Computed values

DFT (PBEsol) run on cubic boron phosphide, ε_biax = -3% in the (111) plane finished: mean atomic volume = 11.0 Å³/atom [lab value: unstrained BP (F-43m): volume = 11.77 Å³/atom (diffraction)]
DFT (PBEsol) run on GaCuS2 (space group P3m1, no. 156) finished: mean atomic volume = 16.7 Å³/atom [lab value: GaCuS2 (I-42d): volume = 18.75 Å³/atom (diffraction)]
DFT (PBEsol) run on Heusler HfCu2Al finished: mean atomic volume = 14.4 Å³/atom
DFT (PBEsol) run on gamma-titanium aluminide (space group P4/mmm, no. 123) finished: mean atomic volume = 15.8 Å³/atom
r2SCAN+rVV10 run on protactinium monocarbide (space group Cmcm, no. 63) finished: mean atomic volume = 15.8 Å³/atom
HSE06 hybrid DFT run on Rb2RhInH6 (space group Fm-3m, no. 225) finished: mean atomic volume = 15.1 Å³/atom
PBEsol+D3(BJ) run on hexagonal Na3P (space group P63/mmc), -2% biaxial strain in the (0001) plane finished: mean atomic volume = 20.8 Å³/atom [lab value: unstrained Na3P (P63/mmc): volume = 23.32 Å³/atom (165 K, diffraction)]
r2SCAN meta-GGA run on UMn3B2 (space group P6/mmm, no. 191) finished: mean atomic volume = 11.8 Å³/atom
r2SCAN+rVV10 run on La2Ga2Te (space group P63/mmc) finished: mean atomic volume = 28.0 Å³/atom
PET-MAD-S 1.6 (machine-learned potential) run on TiTaGe2 (space group P4mm, no. 99) finished: mean atomic volume = 16.6 Å³/atom
LAK run on beta-LiPb (space group Pm-3m, no. 221) finished: mean atomic volume = 24.1 Å³/atom [lab value: volume = 21.84 Å³/atom (diffraction)]
optB86b-vdW run on BiTi2NCl2 (space group P-3m1, no. 164) finished: mean atomic volume = 19.1 Å³/atom